First-principles data

Co$_3$GeSi$_2$ (space group P6/mmm) / r2SCAN / abs(C$_Q$) for Ge: 147 MHz / highest nuclear quadrupole resonance frequency of germanium: 24.5 MHz / Si-site V$_{zz}$: -6.38 ×10²¹ V/m² / Si-site field-gradient asymmetry parameter: 0.00
Ba$_2$TiO$_3$F (space group P4/nmm) / r²SCAN+U / ab-plane hole mass: 5.8 m_e
SrAg$_2$ZnAl intermetallic (space group Imm2) / r2SCAN / abs(C$_Q$) for Zn: 7.63 MHz / highest nuclear quadrupole resonance frequency of zinc: 2.28 MHz / Al-site V$_{zz}$: 1.15 ×10²¹ V/m² / Al-site field-gradient asymmetry parameter: 0.97 / abs(C$_Q$) for Al: 4.08 MHz / highest nuclear quadrupole resonance frequency of aluminum: 1.09 MHz
perite (PbBiO$_2$Cl) / r²SCAN0 / calculated band gap: 4.15 eV [experiment: optical gap 2.45 eV (at an unstated temperature, by diffuse reflectance, on a powder)]
strontium niobium oxide Sr$_5$Nb$_4$O$_{15}$ (space group P-3m1), holes / HSE06 + SOC / Seebeck coefficient at 300 K and a carrier concentration of 1e+18 cm⁻³: 589 μV/K / Seebeck coefficient at 300 K and a carrier concentration of 1e+19 cm⁻³: 393 μV/K / Seebeck coefficient at 300 K and a carrier concentration of 1e+20 cm⁻³: 216 μV/K / Seebeck coefficient at 300 K and a carrier concentration of 1e+21 cm⁻³: 114 μV/K
La3AuGa3Ge2 (space group P-62m) / r2SCAN / CIELAB lightness L*: 81 / a*: 0.00 / CIE 1976 b* coordinate: 2 / colour coordinate C* (CIELAB): 2
calcium ruthenium oxide Ca$_3$RuO$_6$ (space group R-3) / r2SCAN / mean Bader charge on calcium atoms: 1.59 e / mean Bader charge on ruthenium atoms: 2.27 e / mean Bader charge on oxygen atoms: -1.17 e
hafnium vanadium oxide HfVO$_4$ (space group C2/m), at 300 K / r²SCAN+U / cutoff frequency for 50% of the phonon heat transport: 55 1/cm / cutoff frequency for 90% of the phonon heat transport: 207 1/cm
Ba2ZnWO6 (space group Fm-3m) / PBEsol (remark: without LO-TO splitting) / highest phonon wavenumber at q = 0 (without LO–TO splitting): 808 1/cm [experiment: highest zone-centre phonon 822 cm⁻¹ (powder, Raman)]
hcp Sc (space group P6$_3$/mmc) / rVV10 / net magnetic moment μ: 0.00 μB/atom
HfRh$_2$Al$_5$ intermetallic (space group I4/mmm) / r2SCAN / number of electrons in occupied 5d states per Hf atom: 3.5 / hafnium 5d band centre (filled states only, Fermi level at zero): -2.28 eV / number of electrons in occupied 4d states per Rh atom: 8.5 / rhodium 4d band centre (filled states only, Fermi level at zero): -3.21 eV / number of electrons in occupied 3p states per Al atom: 2.1 / aluminum 3p band centre (filled states only, Fermi level at zero): -3.89 eV
CsMn3O6 (space group C2/m) / r²SCAN+U shifted to the HSE06 gap / calculated absorption onset relative to the band gap: 0.10 eV / direct absorption onset at α = 10 μm⁻¹: 2.63 eV / direct absorption coefficient at 589 nm: 0.00 per μm / theoretical maximum power conversion efficiency of a 0.5 μm thick solar cell from direct absorption: 15.2 %